First-principles data

r²SCAN+rVV10, quasi-harmonic to first order, at constant pressure, with the electrons' part, if any predicts that scheelite-type LiBiF₄ has a heat capacity at constant pressure at 300 K by r2SCAN of 132.6 J/(mol K).
r2SCAN gives Co₅Ni₆Pd (space group Cmmm, orthorhombic) an energy above hull of 33 meV/atom, a cohesive energy of 4.63 eV/atom, a states at Fermi level of 0.72 per eV per atom, an unenhanced Sommerfeld coefficient of 20.5 mJ/(mol K²) and a density of 9.46 g/cm³.
PBEsol+DMFT gives PtRuAl2 (space group Fm-3m) (on the lattice of PtNiAl2) an electronic heat capacity coefficient γ of 2.392 mJ/(mol K²).
r2SCAN gives ilmenite NaSbO₃ a vibrational entropy (50 K) of 5.5 J/(mol K), a vibrational entropy (100 K) of 22.5 J/(mol K), a vibrational entropy (200 K) of 60.5 J/(mol K), a vibrational entropy (298 K) of 94.5 J/(mol K), a vibrational entropy (600 K) of 168.5 J/(mol K) and a vibrational entropy (1000 K) of 229.5 J/(mol K).
r2SCAN gives CuTaS₂ (space group P6₃mc, hexagonal) an energy above hull of 52 meV/atom, a cohesive energy of 5.35 eV/atom, a states at Fermi level of 0.02 per eV per atom, an unenhanced Sommerfeld coefficient of 0.20 mJ/(mol K²), a density of 7.91 g/cm³ and a formation energy with spin-orbit coupling of -0.901 eV/atom.
r2SCAN predicts that Na₃Sc(BO₃)₂ (space group P2₁/c, monoclinic) has a vibrational entropy (50 K) of 14 J/(mol K), a vibrational entropy (100 K) of 60 J/(mol K), a vibrational entropy (200 K) of 155 J/(mol K), a vibrational entropy (298 K) of 230 J/(mol K), a vibrational entropy (600 K) of 397 J/(mol K) and a vibrational entropy (1000 K) of 536 J/(mol K).
r2SCAN predicts that BaPd2As2 (space group P4/mmm) has a superconducting gap of 0.045 meV, a London penetration depth of 56 nm, a coherence length of 2600 nm, a Sommerfeld coefficient with phonon enhancement of 4.1 mJ/(K² mol of formula units), a states of both spins at Fermi level of 0.24 per eV per atom and a plasma energy of 4.2 eV. In the lab, it shows a Sommerfeld coefficient of 4.79 mJ/(mol K²) (from 0.45 to 5 K, from the heat capacity, on a single crystal).
r2SCAN predicts that Co2FeS4 (space group Fd-3m) has an isochoric heat capacity (50 K) of 17.5 J/(mol K), an isochoric heat capacity (100 K) of 65.8 J/(mol K), an isochoric heat capacity (200 K) of 128.8 J/(mol K), an isochoric heat capacity (298 K) of 151.2 J/(mol K), an isochoric heat capacity (600 K) of 168.0 J/(mol K) and an isochoric heat capacity (1000 K) of 172.2 J/(mol K).